formula  space group  case  theory  result  measured
WCr4Ir  F-43m  -  r2SCAN  unscreened free-electron (Drude) plasma energy 3.69 eV; lowest unscreened intraband plasma energy over electric-field directions 3.59 eV; lowest bulk plasmon energy 12.82 eV; plasmonic quality factor −ε$_1$/ε$_2$ at 633 nm 0.14; solar absorptance α$_s$ (opaque) 33 %; visible light transmittance of a 10 nm film 10 %  -
F$\bar{4}$3m BeSe(110) with a Pnma Sr$_2$Si(100) overlayer  -  -  r2SCAN+rVV10  ideal work of separation 0.565 J/m^2; minimum distance across the interface d$_{min}$ 2.20 angstrom; interface dipole barrier -1.55 eV  -
tetragonal potassium hexachlorostannate  -  mobile holes (h⁺)  r2SCAN + spin-orbit coupling  Seebeck coefficient (1e+18 cm⁻³ doping, 300 K) 696 μV K⁻¹; Seebeck coefficient (1e+19 cm⁻³ doping, 300 K) 499 μV K⁻¹; Seebeck coefficient (1e+20 cm⁻³ doping, 300 K) 305 μV K⁻¹; Seebeck coefficient (1e+21 cm⁻³ doping, 300 K) 134 μV K⁻¹  -
CsVP$_2$S$_7$  C2  -  HSE06  ε$_{inf}$ 4.47; optical index n 2.11; double refraction 0.480; below-bandgap Fresnel reflectance 0.128; electronic polarizability α$_e$ 36.8 Å³ per formula unit  -
Na$_2$N$_3$Br  P4/mbm  -  HSE06+BSE  lowest direct exciton binding energy 1.492 eV; refractive index at 589 nm including excitonic effects 1.905  -
AlOCl (aluminum oxychloride)  Pmmn  -  HSEsol  lattice parameter along the a axis 3.122 angstrom; b 3.604 angstrom; unit-cell parameter c 8.325 angstrom  a = 3.61, b = 3.62, c = 7.67 Å (diffraction, on the paper's own axes)
ordered HgSe$_{0.5}$Te$_{0.5}$  I$\bar{4}$2d  -  TASK  calculated electronic band gap 0.00 eV  -
BaZn$_3$ScGaO$_7$(11$\bar{2}$0) slab  P6$_3$mc  terminated by half a plane of Zn$_2$O$_4$, with BaZnScGaO$_3$ beneath, from the bulk band edges  r2SCAN  VBM depth below vacuum 6.17 eV  -
LiNbS$_3$  R$\bar{3}$  -  MACE-MPA-0 (machine-learned potential)  VRH shear modulus G 17.45 GPa; Young's modulus E in the Hill approximation 44.00 GPa; elastic constant C$_{11}$ 62.40 GPa; elastic constant C$_{12}$ 19.26 GPa; elastic constant C$_{13}$ 15.50 GPa; elastic constant C$_{33}$ 52.17 GPa  -
Ti2RhGa  Cmmm  -  r2SCAN  ε″ (interband, 0.5 eV) 55; ε″ (interband, 0.75 eV) 37; ε″ (interband, 1 eV) 35; ε″ (interband, 1.25 eV) 31; ε″ (interband, 1.5 eV) 24; ε″ (interband, 2 eV) 26  -
TiTaRh  C2/m  -  r2SCAN  number of 3d electrons per titanium atom in filled states 2.8; centre of gravity of the occupied Ti 3d states with respect to the Fermi energy -2.11 eV; number of 5d electrons per tantalum atom in filled states 4.0; centre of gravity of the occupied Ta 5d states with respect to the Fermi energy -2.78 eV; number of 4d electrons per rhodium atom in filled states 8.3; centre of gravity of the occupied Rh 4d states with respect to the Fermi energy -3.64 eV  -
LiPa2UO8  F222  -  HSE06  calculated direct gap E$_g$^dir 3.12 eV  -